{"compound": "rhombohedral AgAl3", "space_group": "R-3m", "method": "DFT-PBEsol", "D(E) averaged from about 0.2 eV below to about 0.2 eV above EF [states/eV per atom]": 0.336, "mean Fermi speed [10⁵ m/s]": 10.98, "GH [GPa]": 34.23, "Hill Young's modulus EH [GPa]": 91.50, "elastic stiffness constant C11 [GPa]": 132.7, "elastic stiffness constant C12 [GPa]": 63.57}
{"compound": "orthorhombic Ba3Mn4Ni2P6", "space_group": "Fmmm", "method": "DFT-r2SCAN", "crystal density [g/cm³]": 5.19, "energy relative to the most stable decomposition products [meV atom⁻¹]": 54, "cohesive energy of the solid [eV/atom]": 4.18, "electronic density of states at the Fermi level N(EF) [per eV per atom]": 0.45}
{"compound": "D019 MoIr3", "method": "CHGNet 0.3.0 (machine-learned potential)", "mean atomic volume [A^3/atom]": 14.7, "experiment": "volume 14.29 Å³/atom (diffraction)"}
{"compound": "SnGeF4", "space_group": "P21", "method": "optB86b-vdW", "mean atomic volume [A^3/atom]": 16.6}